{"compound": "Ca5P8", "space_group": "C2/m", "method": "r²SCAN", "shear modulus [GPa]": 42, "E-modulus [GPa]": 100}
{"compound": "CsAgGa2I8", "space_group": "P-3", "method": "r2SCAN+rVV10", "avg. Bader charge (Cs) [e]": 0.85, "avg. Bader charge (Ag) [e]": 0.41, "avg. Bader charge (Ga) [e]": 1.04, "avg. Bader charge (I) [e]": -0.42}
{"compound": "Yb2O2S", "space_group": "P-3m1", "system": "at 3 GPa", "method": "SevenNet-l3i5 (machine-learned potential)", "atomic volume [Å3/atom]": 16.4}
{"compound": "LiNbO3-type ZnPbO3", "space_group": "R3c", "method": "CHGNet 0.3.0 (machine-learned potential)", "atomic volume [Å3/atom]": 12.9}
{"compound": "Be4TeO7", "space_group": "F-43m", "system": "negative charge carriers (e⁻)", "method": "HSE06+SOC", "peak relaxation-time-normalized power factor at 300 K [×10¹⁰ W/(m K² s)]": 2.4, "peak relaxation-time-normalized power factor at 600 K [×10¹⁰ W/(m K² s)]": 6.7, "peak relaxation-time-normalized power factor at 900 K [×10¹⁰ W/(m K² s)]": 12}
{"compound": "SrMgSn2Se4", "space_group": "P2/m", "method": "r2SCAN+rVV10", "formation energy from the elements [eV atom⁻¹]": -1.09}
{"compound": "CrRuP", "space_group": "P-62m", "method": "GGA-PBEsol", "magnetic moment per atom [μB/atom]": 0.00}
{"compound": "Ca2Sb2O7", "space_group": "P21", "method": "MACE-MPA-0 (machine-learned potential)", "bulk modulus B0 [GPa]": 103, "measured": "Ca2Sb2O7 (Imma): bulk modulus = 154.6 GPa (295 K, high-pressure X-ray diffraction to 9.23 GPa)"}
{"compound": "perovskite BaZrS3", "space_group": "Pnma", "system": "on the r2SCAN+rVV10 structure", "method": "CAM-B3LYP", "calculated band-gap energy [eV]": 4.40, "measured": "band gap = 1.81 eV (distorted perovskite, ceramic, 300 K, photoluminescence)"}
{"compound": "NaSi", "space_group": "C2/c", "method": "r²SCAN", "vibrational free energy F_vib at T = 50 K [meV atom⁻¹]": 34, "vibrational free energy F_vib at T = 100 K [meV atom⁻¹]": 30, "vibrational free energy F_vib at T = 200 K [meV atom⁻¹]": 11, "vibrational free energy F_vib at T = 298 K [meV atom⁻¹]": -19, "vibrational free energy F_vib at T = 600 K [meV atom⁻¹]": -153, "vibrational free energy F_vib at T = 1000 K [meV atom⁻¹]": -388}
{"compound": "SrTeO3", "space_group": "P21/c", "method": "HSE", "phonon thermal conductivity in the direction of highest conductivity at 300 K from HSE06 Boltzmann transport calculations [W/(m·K)]": 1.82}
{"compound": "Sr2(O2)(OH)2", "space_group": "C2/m", "system": "(001) surface", "method": "r²SCAN", "surface energy per unit area [J m-2]": 0.11}
{"compound": "F-43m InP(110) on P63/mmc AgAlO2(10-10)", "method": "r2SCAN+rVV10 with HSE06 band edges", "band offset VBM(InP) − VBM(AgAlO2) [eV]": 1.38, "band offset CBM(InP) − CBM(AgAlO2) [eV]": -0.113}
{"compound": "Imm2 copper germanium telluride (010) on a R-3c alumina (0001) substrate", "method": "r2SCAN+rVV10", "closest atomic contact across the interface [angstrom]": 2.59, "interface dipole [eV]": 0.140}
{"compound": "CeMgTcN3", "space_group": "P21/m", "method": "r²SCAN", "magnitude of the Tc quadrupole coupling constant [MHz]": 27.1, "highest pure quadrupole resonance frequency of technetium [MHz]": 4.50}
{"compound": "SbBr11", "space_group": "P-1", "method": "r2SCAN+rVV10", "avg. Bader charge (Sb) [e]": 1.82, "avg. Bader charge (Br) [e]": -0.17}
{"compound": "K2Cu2PuSe4", "space_group": "C2/m", "method": "r2SCAN+rVV10", "hole mass along the b-axis [m₀]": 0.54, "effective hole mass parallel to a [m₀]": 4.6}
{"compound": "PtAg15", "space_group": "P-6m2", "method": "r²SCAN", "imaginary part of the interband dielectric function at 0.5 eV": 71, "imaginary part of the interband dielectric function at 0.75 eV": 24, "imaginary part of the interband dielectric function at 1 eV": 12, "imaginary part of the interband dielectric function at 1.25 eV": 6.0, "imaginary part of the interband dielectric function at 1.5 eV": 4.1, "imaginary part of the interband dielectric function at 2 eV": 5.4}
{"compound": "BaSrPtO3", "space_group": "C2/m", "method": "r²SCAN", "atomic volume [Å3/atom]": 16.4}
{"compound": "SrMg4Sn2", "space_group": "P42/mnm", "method": "r²SCAN", "lightness in the CIE L*a*b* color space": 82, "a*": -3, "b* (CIELAB color)": -1, "CIELAB chroma": 3}
{"compound": "As2OSeS", "space_group": "P1", "method": "r²SCAN", "remark": "without LO-TO splitting", "ω_max(Γ) [cm⁻¹]": 750}
{"compound": "Al5O3N3", "space_group": "Pmm2", "method": "r²SCAN", "calculated rate of change of the minimum vertical gap with the natural logarithm of volume [eV]": -5.65, "bulk modulus [GPa]": 132}
{"compound": "Sc2CuO4", "space_group": "I4/mmm", "method": "MACE-MPA-0 (machine-learned potential)", "Hill shear modulus [GPa]": 42.05, "Young's modulus (Voigt–Reuss–Hill average) [GPa]": 115.0, "elastic stiffness constant C11 [GPa]": 329.2, "elastic stiffness constant C12 [GPa]": 188.6, "elastic stiffness constant C13 [GPa]": 24.76, "elastic stiffness constant C33 [GPa]": 238.2}
{"compound": "CaCdSnO4", "space_group": "Imma", "method": "r²SCAN", "principal component of the electric field gradient at the calcium site [×10²¹ V/m²]": -2.27, "calcium electric field gradient (EFG) asymmetry parameter": 0.66, "magnitude of the Ca quadrupole coupling constant [MHz]": 2.24, "highest pure quadrupole resonance frequency of calcium [MHz]": 0.458, "principal component of the electric field gradient at the cadmium site [×10²¹ V/m²]": 11.3, "cadmium electric field gradient (EFG) asymmetry parameter": 0.41}
{"compound": "FeCo5Ga4", "space_group": "P4/mmm", "method": "r²SCAN", "shear modulus [GPa]": 96, "E-modulus [GPa]": 246}
{"compound": "Cu2GaSbSe4", "space_group": "I-42m", "method": "GGA-PBEsol", "frequency of the lowest Γ-point optical mode (negative values denote imaginary frequencies) [cm⁻¹]": 27.35}
{"compound": "Cu4Ag2Al9", "space_group": "C2/m", "system": "+1.5% uniaxial strain along [010], other dimensions held", "method": "N12", "D(E) averaged from about 0.4 eV below to about 0.4 eV above EF [states/eV per atom]": 0.329, "strain-induced change in total energy [meV atom⁻¹]": 1.423, "tension-positive uniaxial stress [GPa]": 2.452}
{"compound": "Pr3RuI3", "space_group": "P21/m", "method": "r2SCAN+rVV10", "formation energy from the elements [eV atom⁻¹]": -1.16}
{"compound": "zincblende GaAs", "system": "silicon–magnesium complex (Si_As–Mg_Ga)", "method": "HSE", "complex binding energy for (Mg_Ga–Si_As)⁰ from Mg_Ga⁻¹ + Si_As⁻¹ + 2 h⁺ (positive = bound) [eV]": 0.06, "complex binding energy for (Mg_Ga–Si_As)⁻¹ from Mg_Ga⁻¹ + Si_As⁻¹ + h⁺ (positive = bound) [eV]": -0.06, "complex binding energy for (Mg_Ga–Si_As)⁻² from Mg_Ga⁻¹ + Si_As⁻¹ (positive = bound) [eV]": -0.86}
{"compound": "KLi3Ni4F12", "space_group": "Im-3", "method": "HSE", "calculated band-gap energy [eV]": 6.34}
{"compound": "Ag5GaAs", "space_group": "P4/mmm", "method": "TPSS", "atomic volume [Å3/atom]": 18.4}
{"compound": "MgPdPt2O6", "space_group": "Cmmm", "system": "F on O's site, site 4j at 0 0.15 0.5", "method": "r2SCAN with HSE06 band edges", "remark": "further charges may be stable", "number of unpaired electrons per defect of charge +1": 0.00, "number of unpaired electrons per defect of charge 0": 1, "number of unpaired electrons per defect of charge -1": 2}